Calculated properties

rhombohedral C₂LuTa in R-3m by DFT-r2SCAN → formation energy -0.8 eV/atom
AcOBr in P4/nmm by r2SCAN+D4 → formation energy -3.3 eV/atom
orthorhombic strontium disilicide in Cmmm by DFT-r2SCAN → formation energy -0.4 eV/atom [observed: SrSi2 (I41/amd): formation enthalpy -120.9 kJ/mol (298 K, Knudsen effusion mass spectrometry and weight loss)]
Ti(HPO3)2 in P-3m1 by r2SCAN+rVV10 → formation energy -2.2 eV/atom
monoclinic Bi₂CaMn₂ in P2₁/m by DFT-r2SCAN → formation energy -0.4 eV/atom
trigonal CaGe₂Si₂ in P-3m1 by revPBE+D3(BJ) → formation energy -0.2 eV/atom
Na2TeO3 in P21/c by r2SCAN+rVV10 → formation energy -1.7 eV/atom [observed: formation enthalpy -1.733 eV/atom]
tetragonal NbW₂ in I4/mmm by rev-vdW-DF2 → formation energy 0.0 eV/atom
cubic potassium magnesium chloride in Pm-3m by DFT-r2SCAN → formation energy -2.2 eV/atom
trigonal magnesium germanium nitride in P3m1 by PET-MAD-S 1.6 (machine-learned potential) → formation energy -0.5 eV/atom
ZrTaGe2 in R-3m by PET-OMAD-S (machine-learned potential) → formation energy -0.4 eV/atom
rhombohedral AgF₆NO₂ in R-3 by r2SCAN+rVV10 → formation energy -0.8 eV/atom
tetragonal InNaSe₂ in I-42d by r2SCANh → formation energy -1.0 eV/atom
PbNbS2 in P63/mmc by DFT-r2SCAN → formation energy -1.1 eV/atom
tetragonal O₄Rb₃Ta in I-42m by DFT-r2SCAN → formation energy -2.4 eV/atom
trigonal C₄CsK₃Pt₂ in P3m1 by DFT-r2SCAN (remark: doubtful: it includes the strain energy of another functional's geometry) → formation energy -0.2 eV/atom
cubic CdPbY in F-43m by DFT (LDA) → formation energy -0.2 eV/atom
fergusonite terbium niobate by DFT-r2SCAN → formation energy -3.5 eV/atom
rhombohedral calcium stannate in R-3 by DFT-r2SCAN → formation energy -2.5 eV/atom
trigonal BiBr₃SeZn in P3m1 by r2SCAN+rVV10 → formation energy -0.8 eV/atom
orthorhombic CrO₄Y₂ in Immm by r2SCAN+U → formation energy -3.3 eV/atom
CsBaAs2P5 in P21/m, no spin by r2SCAN+rVV10 → formation energy -0.5 eV/atom
trigonal ordered Sn₀.₁₂₅Ge₀.₁₂₅Si₀.₇₅ in P3m1 by DFT-r2SCAN (remark: doubtful: it includes the strain energy of another functional's geometry) → formation energy 0.1 eV/atom
hexagonal PPdSm in P6₃/mmc by DFT-r2SCAN → formation energy -1.4 eV/atom
tetragonal BiKMg₂Te in I4mm by r2SCAN+rVV10 → formation energy -0.8 eV/atom
triclinic Br₅NbXe in P-1 by r2SCAN+rVV10 → formation energy -0.9 eV/atom
orthorhombic CePtSi₂ in Cmcm by DFT-r2SCAN → formation energy -1.1 eV/atom
monoclinic BiBrCaO₂ in P2₁/m by r2SCAN+rVV10 → formation energy -2.1 eV/atom
tetragonal LaRhSi₃ in I4mm by DFT-PBE → formation energy -0.8 eV/atom
monoclinic B₃Ca₂H₁₃ in Pm by DFT-r2SCAN → formation energy -0.4 eV/atom
orthorhombic Be₂N₂Zn in Amm2 by DFT-HSE06 → formation energy -0.7 eV/atom
trigonal Bi₂CaMg₂ in P-3m1 by r2SCAN+rVV10 → formation energy -0.7 eV/atom